Simulation summary

[PBEsol+DMFT at 600 K, paramagnetic] lithium nickel oxide LiNiO2 in I4_1/a, double counting: following, kelvin: 600: calculated energy gap of the paramagnetic state from dynamical mean-field theory = 0.0 eV, maximum persistent local moment μ_loc (one Cartesian component, paramagnetic DMFT) = 1.0 μB, largest unscreened (instantaneous) local moment along one axis within DMFT = 1.36 μB [measured: LiNiO2 (R-3m): band gap 0.4 eV (powder)]
[PBEsol+DMFT at 600 K, paramagnetic] strontium chromium ruthenium oxide Sr2CrRuO6 in I4/m, double counting: following, kelvin: 600: calculated energy gap of the paramagnetic state from dynamical mean-field theory = 1.1 eV, maximum persistent local moment μ_loc (one Cartesian component, paramagnetic DMFT) = 2.8 μB, largest unscreened (instantaneous) local moment along one axis within DMFT = 3.02 μB
[PBEsol+DMFT at 600 K, paramagnetic] CdCl2-type I2Ni, double counting: following, kelvin: 600: calculated energy gap of the paramagnetic state from dynamical mean-field theory = 3.3 eV, maximum persistent local moment μ_loc (one Cartesian component, paramagnetic DMFT) = 1.8 μB, largest unscreened (instantaneous) local moment along one axis within DMFT = 1.89 μB [measured: I2Ni (R-3m): band gap 1.7 eV (charge-transfer gap)]